Calculated properties

Task: estimate the r2SCAN+U result for BaBiCoO$_{4}$ [P-1, #2].
Answer: magnitude of m$_{s}$(Co) with SOC 2.73 μB

Task: estimate the r2SCAN with HSE06 band edges result for the point defect $\mathrm{Al_{i}}$ in chalcopyrite Ga$_{0.5}$Al$_{0.5}$As (remark: further charges may be stable).
Answer: (1+/0) thermodynamic transition level above the valence band edge 2.05 eV and donor ionization energy (1+/0) 0.02 eV

Q: What does DFT-r2SCAN give for CuAu2Zn [P4/mmm]?
A: The d$_{NN}$(Cu–Au) is 2.68 angstrom and the d$_{NN}$(Au–Zn) is 2.71 angstrom.

Q: What does r2SCAN+U give for Sr$_{2}$PbMnO$_{6}$ [P2$_{1}$/c, #14]?
A: The volume is 12.8 Å3/atom.

Measurements on GaTe (C2/m) find a density of 5.44 g/cm³ (monoclinic) and a bulk modulus of 30 GPa (lattice constants under pressure).
Task: estimate the r2SCAN+rVV10 result for monoclinic gallium monotelluride [C2/m, #12].
Answer: elastic shear modulus 14.9 GPa, Young modulus 37.0 GPa, Poisson's ratio ν 0.24, density ρ 5.38 g/cc, hydrostatic bulk modulus 19.5 GPa and Ranganathan–Ostoja-Starzewski anisotropy index 2.8

Task: estimate the DFT-r2SCAN result for Tl$_{3}$FeO$_{6}$ [Cmc2$_{1}$, #36].
Answer: average Bader volume of Tl 16.1 Å3, average Bader volume of Fe 9.7 Å3 and average Bader volume of O 13.1 Å3

Q: What does DFT-r2SCAN give for ScNiSi$_{3}$ [Cmmm, #65]?
A: The elastic shear modulus is 87 GPa and the Young modulus is 216 GPa.

Task: estimate the PET-OMAD-S+D3(BJ) (machine-learned potential) result for InGa4PAs4 [R3m] (+1.5% biaxial strain in the (0001) plane, other dimensions held) (remark: without LO-TO splitting).
Answer: highest optical phonon frequency at Γ 352 1/cm

Task: estimate the r2SCAN+rVV10 result for Cu(HSeO3)2·2H2O [P21/c].
Answer: E$_{hull}$ 0.0 meV atom⁻¹, cohesive energy per atom 3.68 eV/atom and density ρ 3.46 g/cc

Q: What does MACE-MPA-0+D3(BJ) (machine-learned potential) give for scandium oxysulphide [P-3m1, #164]?
A: The lowest zone-centre optic mode frequency (negative when imaginary) is 164.4 1/cm.

Task: estimate the DFT-HSE06 result for Y2Sc [Cmcm] (on the lattice of La2Sc).
Answer: calculated E$_{g}$ 0.00 eV

Task: estimate the r2SCAN+U result for MnP$_{4}$O$_{12}$ [P2$_{1}$/c, #14].
Answer: E$_{hull}$ 41 meV atom⁻¹ and density ρ 3.02 g/cc